DFT results

When La2Rh4SbAs3 in P-4m2 is calculated with r²SCAN, the heat of formation is -0.99 eV per atom. When monoclinic copper diphosphide in P21/c, monoclinic (at 300 K) is calculated with r²SCAN, the a-axis lattice thermal conductivity is 3.1 W/m·K, the b-axis lattice thermal conductivity is 2.8 W/m·K and the phonon thermal conductivity parallel to c is 3.0 W/m·K. When it is measured, the thermal conductivity is 4.66 W/(m K) (single crystal, in the basal plane, 300 K, less the electrons' part, steady-state comparative method). We ran r2SCAN+rVV10 on rhombohedral Rb3Ag3P2 in R-3m, rhombohedral and found that its isochoric specific heat capacity (298 K) is 0.298 J g⁻¹ K⁻¹. When trigonal TlNiInBr6 in P312, trigonal is calculated with r2SCAN+U+rVV10, the hole effective mass in the ab plane is 1.4 m₀ and the hole mass parallel to the c-axis is 0.62 m₀. We ran PET-MAD-S 1.6 (machine-learned potential) on Al4InNPAs3 in Cm (on the lattice of Al4GaNPAs3) (remark: without LO-TO splitting) and found that its highest phonon wavenumber at q = 0 (without LO–TO splitting) is 711 cm-1. When tetragonal Pd2AuAl in P4/mmm, tetragonal is calculated with HSE, the D(E) averaged from about 0.2 eV below to about 0.2 eV above E_F is 0.242 states/eV per atom and the mean Fermi velocity ⟨v_F⟩ is 10.59 10⁵ m/s. When monoclinic Pb2PuCl8 in C2/m, monoclinic is calculated with r2SCAN+rVV10, the effective density of states for holes at room temperature is 3.6e+20 cm⁻³, the energy separation to the next valence band of the same spin is 0.12 eV and the energy offset to the valence-band maximum of the other spin channel is 0.33 eV. When RbZnNpS3 in Cmcm is calculated with r2SCAN+rVV10, the principal component of the electric field gradient at the rubidium site is 1.04 ×10²¹ V/m², the EFG asymmetry parameter η at the Rb site is 0.88, the absolute value of the nuclear quadrupole coupling constant of rubidium is 3.35 MHz, the highest Rb NQR frequency is 1.88 MHz, the principal component of the electric field gradient at the zinc site is -5.09 ×10²¹ V/m² and the EFG asymmetry parameter η at the Zn site is 0.17. When cubic Ba8SbP4 in F-43m, cubic is calculated with r2SCAN+rVV10, the pressure derivative of the band gap is 36.0 meV/GPa, the calculated hydrostatic deformation potential of the gap (dE_g/dlnV) is -0.73 eV, the calculated a_V (lowest direct gap) is -0.84 eV, the volume dependence of the magnetic moment, ∂ln m/∂ln V is 0.05 and the modulus of hydrostatic compression is 20.2 GPa. When S replacing O (S(O)) in rhombohedral CrSnO2 in R-3m, rhombohedral (1 in 14) is calculated with GGA-PBEsol, the substitution energy E_sub is 2.80 eV. We ran r2SCAN+rVV10 on trigonal Ba3Pt2Zn2As4 in P-3m1, trigonal and found that its average interband ε₂ between 800 and 2500 nm is 6.7. When tetragonal Ca3Fe2O5I2 in I4/mmm, tetragonal is calculated with WC, the magnetic moment is 0.67 μB per atom. When rhombohedral In2Ga5P3Bi4 in R3m, rhombohedral (on the lattice of In2Ga5P3Sb4) is calculated with r2SCAN+D4+SOC, the calculated electronic band gap is 0.00 eV. We ran r2SCAN+U on monoclinic Cs3U2Ge2O11 in P21/c, monoclinic and found that its heat of formation is -2.65 eV per atom. When Ru5AuGa6 in Immm is calculated with GGA-PBEsol, the softest optical mode frequency at q = 0 (negative if unstable) is 81.48 cm-1. When a (1 1 0) slab of cubic Sr2OsH6 in Fm-3m, cubic (terminated by 2 H over Sr2OsH2) is calculated with r²SCAN, the E_surf is 0.81 J m-2. When TbRhO3 in Pnma is calculated with r²SCAN (remark: without LO-TO splitting), the highest phonon wavenumber at q = 0 (without LO–TO splitting) is 623 cm-1. When a (0001) slab of hexagonal HfTiP in P-62m, hexagonal (terminated by Ti3P2 over Hf3P) is calculated with r²SCAN, the WF is 3.73 eV. We ran r2SCAN+rVV10 on Bi2TeSeCl2 in P3m1 and found that its average net Bader charge per Bi atom is 1.19 e, its average net Bader charge per Te atom is -0.41 e, its average net Bader charge per Se atom is -0.64 e and its average net Bader charge per Cl atom is -0.66 e. We ran BLYP on orthorhombic CsSnH in Ama2, orthorhombic (remark: doubtful) and found that its direction-averaged hole mass m_h (harmonic mean) is 1.353 m₀. When a (11-20) slab of trigonal Mg3Ni2 in P-3m1, trigonal (no spin) is calculated with r²SCAN, the WF is 3.73 eV. We ran r2SCAN with HSE06 band edges on Cl replacing O (Cl(O)) in monoclinic ordered Mg0.75Zn0.25O in Cm, monoclinic (site 2a at 0.3 0 0.3, in the growth that favours it most) (remark: further charges may be stable) and found that its ΔE_f(q = +1) with the Fermi energy at the VBM is -1.94 eV and its ΔE_f(q = 0) with the Fermi energy at the VBM is 2.27 eV. When EuSe2 in I4/mcm is calculated with rVV10, the heat of formation is -1.39 eV per atom. We ran r2SCAN+rVV10 on the Pd (100)/Si (100) interface and found that its d_min (film–substrate) is 2.36 Å and its interfacial dipole shift is 0.0141 eV.